Au-Zn compound Au$_4$Zn$_5$ (C2/m, #12)
functional: r2SCAN
interband part of Im ε(ω) at a photon energy of 0.5 eV: 92
interband part of Im ε(ω) at a photon energy of 0.75 eV: 52
interband part of Im ε(ω) at a photon energy of 1 eV: 22
interband part of Im ε(ω) at a photon energy of 1.25 eV: 19
interband part of Im ε(ω) at a photon energy of 1.5 eV: 20
interband part of Im ε(ω) at a photon energy of 2 eV: 15

SiSeS (C2/m)
functional: G0W0 from r2SCAN (with r2SCAN's spin-orbit coupling added)
computed min. direct gap (G0W0, incl. SOC): 4.52 eV
computed G0W0+SOC direct–fundamental gap difference: 0.40 eV

CBr4N2S3 (Pna21), at 3 GPa
functional: r2SCAN+D3(BJ)
mean atomic volume: 20.5 Å³ per atom

Mg-Pd-Zn compound Mg$_3$Pd$_3$Zn$_2$ (Immm, #71)
functional: r2SCAN
ΔH$_f$: -0.57 eV/atom

rhombohedral LaAlO3 (R-3c), F on O's site next to N on O's site
functional: r2SCAN
lowest calculated energy vs. the NN pair (charge 0, separation 5.37 Å): 0.03 eV

HgZnS2 (I-42d)
functional: r2SCAN
Froehlich coupling parameter of the electron polaron: 0.609
stabilisation energy of the electron polaron: 16 meV
electron polaron effective mass: 0.13 m₀
Fröhlich polaron coupling constant for holes: 1.29
polaron binding energy for holes: 34 meV
averaged LO-phonon energy E$_{LO}$: 25 meV

Mg$_4$B$_6$O$_{12}$S (I$\bar{4}$3m, #217), valence-band holes
functional: r2SCAN + SOC
thermoelectric power at 900 K and a carrier density of 1e+18 cm⁻³: 839 uV/K
thermoelectric power at 900 K and a carrier density of 1e+19 cm⁻³: 640 uV/K
thermoelectric power at 900 K and a carrier density of 1e+20 cm⁻³: 442 uV/K
thermoelectric power at 900 K and a carrier density of 1e+21 cm⁻³: 246 uV/K

C$_5$H$_8$S$_2$ (P2$_1$/c, #14)
functional: r2SCAN+rVV10
G: 7.7 GPa
Young modulus: 19.3 GPa
Poisson's ratio (μ): 0.25
density: 1.52 g/cm3
B: 12.6 GPa
universal anisotropic index: 0.62

LaPdAs (lanthanum palladium arsenide) (P6$_3$/mmc, #194), valence-band holes
functional: HSE06 + SOC
thermoelectric power at 300 K and a carrier density of 1e+18 cm⁻³: -9 uV/K
thermoelectric power at 300 K and a carrier density of 1e+19 cm⁻³: -8 uV/K

Y-Ga compound YGa$_2$ (Imma, #74)
functional: r2SCAN
N_4d(E$_F$) of Y in states/(eV·Y atom): 0.90
N_4s(E$_F$) of Ga in states/(eV·Ga atom): 0.024
N_4p(E$_F$) of Ga in states/(eV·Ga atom): 0.22

Ti2Pt2GeSi (R3m)
functional: PET-OMAD-S (machine-learned potential)
lowest optical phonon frequency at Γ (imaginary shown as negative): 79.23 cm⁻¹

Ba$_2$LaIr$_3$O$_{12}$ (barium lanthanum iridium oxide) (R$\bar{3}$m, #166)
functional: r2SCAN
incompressibility: 114 GPa

N (Immm, #71)
functional: rev-vdW-DF2
remark: doubtful
hole effective mass m$_h$* harmonically averaged over directions: 6.145 m₀

Mg$_3$Ni$_5$O$_8$ (magnesium nickel oxide) (R$\bar{3}$m, #166)
functional: r2SCAN+U
pressure shift rate of the highest-frequency vibrational mode: 3.5 cm-1/GPa
−d ln ω$_{max}$/d ln V: 1.20
lowest mode gamma of vibrations at 50 cm-1 or higher: 0.62
bulk modulus (K): 191 GPa

YAu/α-Ga$_2$O$_3$(0001) contact
functional: r2SCAN
interface energy: -5.37 J/m^2

Ruddlesden–Popper Sr3Ti2O7 (I4/mmm)
functional: GW (G0W0 from r2SCAN)
computed E$_g$: 3.76 eV
experimental value: band gap = 3.14 eV (powder, UV-visible diffuse reflectance)